Ba-Cu-Zn-Ga compound Ba2CuZn4Ga3 (P-4m2, No. 115) | DFT (r2SCAN) | nearest-neighbour Cu–Zn distance 2.56 Å | nearest-neighbour Zn–Ga distance 2.56 Å | nearest-neighbour Ba–Ga distance 3.45 Å
Ti3Si (titanium silicide) (Cmcm, No. 63) | DFT (r2SCAN) | formation enthalpy -0.47 eV atom⁻¹
BaO(100) covered by BaSb2O6(10-12) | r2SCAN+rVV10 with HSE06 band edges | VBO (film − the substrate) -2.10 eV | CBO (film − the substrate) -0.46 eV
Bi2SbSe5 (P2/m, No. 10) | r2SCAN+rVV10 | magnetization M 0.00 Bohr magnetons per atom
Ag2Ga2Se3S (C2, No. 5), gallium on the silver site | r2SCAN with HSE06 band edges (remark: further charges may be stable) | PL band width W(300 K) for hole capture by the +1 state 0.39 eV
Rb3K3PuBr8 (rubidium potassium plutonium bromide) (R-3m, No. 166) | r2SCAN+U | size of the spin moment per plutonium atom with spin-orbit interaction included 5.44 μB | net spin moment μS from a spin-orbit calculation 5.87 μB per formula unit
La-Rh-Sn compound LaRh6Sn4 (P-6m2, No. 187) | DFT (r2SCAN) | CIE 1976 lightness 78 | CIE 1976 a* coordinate -1 | yellowness (b*) 4 | CIELAB chroma 4
Sr-Ca-Al compound Sr4CaAl9 (R-3m, No. 166) | r2SCAN with the coupling to phonons | r2SCAN Sommerfeld coefficient 18.30 mJ/(mol K²)
MgHgSe2 (magnesium mercury selenide) (P-4m2, No. 115), missing selenium atom | DD-RSH-CAM | E(0/2+) - E_VBM 1.44 eV | E_CBM - E(0/2+) 0.55 eV
rock-salt dysprosium antimonide | hybrid DFT (HSE06) | undoped Seebeck coefficient at 300 K -4 μV/K | undoped Seebeck coefficient at 600 K -9 μV/K | undoped Seebeck coefficient at 900 K -12 μV/K
Ag2Au8Si (Imm2) | DFT (r2SCAN) | Ag 4d orbital occupancy per atom 9.9 | normalized first moment of the occupied Ag 4d projected density of states about EF -4.43 eV | Au 5d orbital occupancy per atom 9.7 | normalized first moment of the occupied Au 5d projected density of states about EF -4.50 eV | Si 3p orbital occupancy per atom 3.1 | normalized first moment of the occupied Si 3p projected density of states about EF -4.76 eV
baddeleyite-type titanium dioxide (P21/c, No. 14), uniaxial strain ∥ [010]: +1% | hybrid DFT (HSE06) | calculated direct gap Eg,dir 3.972 eV | hole eff. mass (directional harmonic avg.) 1.006 mₑ | E_strained − E_unstrained 0.824 meV atom⁻¹ | applied uniaxial stress (σ > 0 for tension) 3.146 GPa [experiment: unstrained TiO2 (anatase, I41/amd): smallest direct gap 3.98 eV (experiment quoted from earlier work), hole mass 0.8 m_e]
Hf2CrN3 (hafnium chromium nitride) (Immm, No. 71), +1.5% equibiaxial strain in (001) | MACE-MPA-0 (machine-learned potential) (remark: without LO-TO splitting) | top zone-centre optical mode 503 cm^-1
SiCl4 (I-43m), at 1 GPa | r2SCAN0 | calculated E_gap 8.31 eV
ScHfN2 (P4/mmm) | DFT (r2SCAN) | ωp 6.9 eV | Fermi-surface rms of the electron group velocity 1.01 ×10⁶ m/s | electron–phonon coupling-weighted log-average phonon energy ħω_log 37 meV | α²F(ω)/ω-weighted RMS phonon energy 47 meV | λ⟨ω²⟩ 920 meV² | λ-weighted median phonon energy 39 meV
lithium nitrate (R-3c, No. 167) | DFT (r2SCAN) | V/N 9.4 Å³ per atom
YFe(AsO4)2 (I-4m2, No. 119) | r2SCAN+U | TN 34 K | mean-field transition temperature TMF 58 K | Weiss temperature -52 K | magnon band width 6.2 meV | largest spin-wave velocity 4.3 km s⁻¹ | minimum spin-wave velocity 0.82 km s⁻¹
Ra2AcSbO6 (R-3, No. 148) | DFT (r2SCAN) | effective mass of holes in the a–b plane 5.6 mₑ | hole mass parallel to the c-axis 5.4 mₑ
Mg2MnVO4 (magnesium manganese vanadium oxide) (R-3m, No. 166) | r2SCAN+U | calculated density 4.57 g/cc | energy above the lowest-energy combination of other phases 44 meV atom⁻¹
TlInSe2(100)/YTaO4(010) interface | r2SCAN+rVV10 | interfacial work of separation 0.47 J/m^2 | closest atomic contact across the interface 2.80 Å | interface dipole potential 0.18 eV
Ni-Rh-Ir compound NiRhIr (Imm2, No. 44) | DFT (r2SCAN) | absorption cross section per particle volume (C_abs/V) for a small sphere immersed in water, 400 to 700 nm 7.7 μm²/μm³ | absorption cross section per particle volume (C_abs/V) for a small sphere immersed in water, 700 to 1350 nm 1.7 μm²/μm³
Ba2PtAl (R3m) | hybrid DFT (HSE06) | V/N 38.9 Å³ per atom
1T-PtSe2 (P-3m1), sheet, 4 layers | LDA+SOC | electronic DOS in a window of about ±0.2 eV centered on the Fermi energy 0.255 states/eV per atom
Zn2TeSe (Cm, No. 8), selenium on the zinc site, 2a (0.24, 0, 0.75) | hybrid DFT (HSE06) (remark: further charges may be stable) | E(0/1+) - E_VBM 0.35 eV | E_CBM - E(0/1+) 1.75 eV | E(2-/0) - E_VBM 1.49 eV | E_CBM - E(2-/0) 0.62 eV
Ru2Si (ruthenium silicide) (Pnma, No. 62) | DFT (r2SCAN) | ρ(300 K) 39.0 μΩ·cm
V3Sb(110)/Sb2Se3(100) interface | r2SCAN+rVV10 | closest atomic contact across the interface 2.40 Å | interface dipole potential -0.98 eV
Nb8V (I4/mmm) | DFT (r2SCAN) | average QTAIM atomic volume of Nb 18.1 Å³ | average QTAIM atomic volume of V 14.1 Å³
CeMo2Si2C (102) (P4/mmm, No. 123) | DFT (r2SCAN) | surface energy γ 1.96 J/m^2
SrCa2GeN (P4/mmm, No. 123) | DFT (r2SCAN) | ρλ along the worst axis 116 ×10⁻¹⁶ Ω m²
Cs3MnCl5 (cesium manganese chloride) (I4/mcm, No. 140) | r2SCAN+U+rVV10 | phonon cut-off frequency ν_max 323 cm^-1 | highest Γ-point LO phonon wavenumber 323 cm^-1 | average phonon frequency 111 cm^-1 | Debye temperature from the mean phonon frequency 212 K | largest gap in the phonon spectrum 128 cm^-1 | ZPE 20.6 meV atom⁻¹
LiAg3Bi4Zr2O8Se4 (C222, No. 21) | DFT (PBEsol) | effective mass of electrons 0.22 mₑ
Ca-Pt-Pd-Ga compound Ca2PtPd3Ga4 (P-4m2, No. 115), neutral calcium on the palladium site (5-fold site), 30-atom supercell | HISS | electronic DOS in a window of about ±0.4 eV centered on the Fermi energy 0.332 states/eV per atom